First-principles data

Ra2YO3Cl [P4/nmm] by DFT (r2SCAN) -> enthalpy of formation -3.2 eV per atom
BiSb3S4Te2 [Cm] by PBEsol+D3(BJ) -> computed electronic band gap 0.6 eV
Fe2Ga [P6_3/mmc] by DFT (r2SCAN) -> hyperbolic window width 0.00 eV, absorptive part ε2 of the interband dielectric function averaged from 800 to 2500 nm 24
Ca4Ta2O9 [P-3c1] by DFT (r2SCAN) -> enthalpy of formation -3.3 eV per atom
Sr4OF6 [P4_2/nmc], T/K = 300 by DFT (r2SCAN) -> lattice contribution to the thermal conductivity along a within one grain of size 100 nm 3.5 W/m·K, lattice thermal conductivity κL of an individual 100 nm crystallite along the b axis 3.5 W/m·K, phonon thermal conductivity in the c direction inside one 100 nm grain 3.4 W/m·K
BaS3 (barium trisulfide) [P2_12_12] by r2SCAN+rVV10 -> mean atomic volume 27 A^3/atom [experiment: volume 24.16 Å³/atom (diffraction)]
Y4Co3Zn [Pmm2] by DFT (r2SCAN) -> 44 component of the elastic stiffness tensor in Voigt notation 32.0 GPa, 55 component of the elastic stiffness tensor in Voigt notation 31.9 GPa, 66 component of the elastic stiffness tensor in Voigt notation 37.0 GPa
RhPt5B3 [C2/m] by DFT (r2SCAN) -> absorptive part ε2 of the interband dielectric function averaged from 800 to 2500 nm 21
Zr3GeN [Cmcm] by DFT (r2SCAN) -> 44 component of the elastic stiffness tensor in Voigt notation 89.0 GPa, 55 component of the elastic stiffness tensor in Voigt notation 122 GPa, 66 component of the elastic stiffness tensor in Voigt notation 132 GPa
La2Au4Ge3Bi [P-4m2] by DFT (r2SCAN) -> nearest-neighbour Au–Ge distance 2.47 Å, nearest-neighbour Au–Bi distance 2.85 Å, nearest-neighbour La–Ge distance 3.37 Å
MgZn4O5 [Cmc21] by DFT (r2SCAN) -> m*_DOS,e 0.25 m_e, hole DOS mass 3.14 m_e, smallest vertical gap to the next band up among states near the conduction band edge 3.34 eV, minimum directional electron effective mass 0.25 m_e, m*e along the heaviest axis 0.26 m_e, splitting between the spin-up and spin-down conduction band minima 0.00 eV
Ca7Pd2Au2(010) surface [Imm2], 7.6 Å thick layer by MACE-MPA-0 (machine-learned potential) -> surface energy per unit area 0.6 J m⁻²
Hf2In [P6_3/mmc] by DFT (r2SCAN) -> electronic density of states N(EF) with SO coupling 1.03 per eV per atom
BaGdF5 [C2/c] by DFT (r2SCAN) -> E above hull 0.0 meV per atom, energy of cohesion 5.83 eV per atom, ρ 6.01 g/cc
B7N3Sb2As2 [P1] by hybrid DFT (HSE06) -> computed electronic band gap 2.1 eV
(CH4)8(CS2) [C2], B on C's site by the study of a defect (r2SCAN+rVV10, along one configuration coordinate) -> room-temperature linewidth of the acceptor emission band 0.11 eV
CaPd2Au4 [I4/mmm] by PET-MAD-S 1.6 (machine-learned potential) -> stiffness matrix element C44 22.00 GPa, Poisson's ratio (Hill) 0.377, longitudinal wave speed cL in a polycrystal 3.374 km s⁻¹, speed of sound (shear waves, polycrystal) 1.501 km s⁻¹, Debye temperature from elastic constants 189.8 K
LiTlZrF6 [P312], using the LiTlTiF6 cell parameters by hybrid DFT (HSE06) -> lowest zone-centre optic mode frequency (negative when imaginary) 51.88 cm^-1
MgSn2Se2Te [P3m1] by DFT-PBEsol -> enthalpy of formation -0.6 eV per atom
La12Fe6Sn [Im-3] by DFT (r2SCAN) -> 11 component of the elastic stiffness tensor in Voigt notation 53.2 GPa, 12 component of the elastic stiffness tensor in Voigt notation 28.9 GPa, 44 component of the elastic stiffness tensor in Voigt notation 14.9 GPa
LaCuSi(0001) surface [P6_3/mmc], CuSi termination above La by DFT (r2SCAN) -> E_vac − EF 5.0 eV
NbIrZn [P-6m2] by GAM -> ab-plane ρ × λ 10.87 10⁻¹⁶ Ω m², ρ0λ along c 6.872 10⁻¹⁶ Ω m²
ordered Ge0.5Si0.5O2 [I4_1md], +3% biaxial strain parallel to (001), zero out-of-plane strain by r2SCAN0 -> computed electronic band gap 5.9 eV
Nb7Ge [I4/mmm] by MACE-MPA-0 (machine-learned potential) -> mean atomic volume 18 A^3/atom
CsRb2KH4 [Cmmm] by hybrid DFT (HSE06) -> longitudinal wave speed cL in a polycrystal 2.979 km s⁻¹, speed of sound (shear waves, polycrystal) 1.814 km s⁻¹, Debye temperature from elastic constants 197.7 K
RbPtAtO6 [P312] by DFT (r2SCAN) -> enthalpy of formation -0.7 eV per atom
Hf6RhSb2 [P-62m] by DFT (r2SCAN) -> N_5d(EF) of Hf in states/(eV·Hf atom) 0.63, N_4d(EF) of Rh in states/(eV·Rh atom) 0.27, N_5s(EF) of Sb in states/(eV·Sb atom) 0.006, N_5p(EF) of Sb in states/(eV·Sb atom) 0.044
CsErCdTe3 [Cmcm], Te monovacancy, Wyckoff site 8f, x = 0, y = 0.38, z = 0.54, optimal growth conditions for forming this defect by r2SCAN+rVV10 with HSE06 band edges (remark: further charges may be stable) -> defect formation energy of the +2 charge state for EF at the valence band edge 0.37 eV, defect formation energy of the +1 charge state for EF at the valence band edge 0.88 eV, defect formation energy of the 0 charge state for EF at the valence band edge 1.42 eV
HfZr2Ni [P4/mmm], using the HfZr2Pd cell parameters by HISS -> lowest zone-centre optic mode frequency (negative when imaginary) 84.81 cm^-1
Ga3Al2N2P3(100) surface [I-4m2], 3.6 Å thick layer by MACE-MPA-0 (machine-learned potential) (remark: doubtful: the cells may differ in a second way, such as a distortion that only some of them made, so their differences needn't come from the stated change) -> surface energy per unit area 0.6 J m⁻²
FeRhIr6 [P4/mmm] by DFT (r2SCAN) -> Vzz at the Fe nucleus -0.56 ×10²¹ V/m², EFG asymmetry parameter η at the Fe site 0.72
Pu2C3-type thorium sesquicarbide by DFT (r2SCAN) -> incompressibility 151 GPa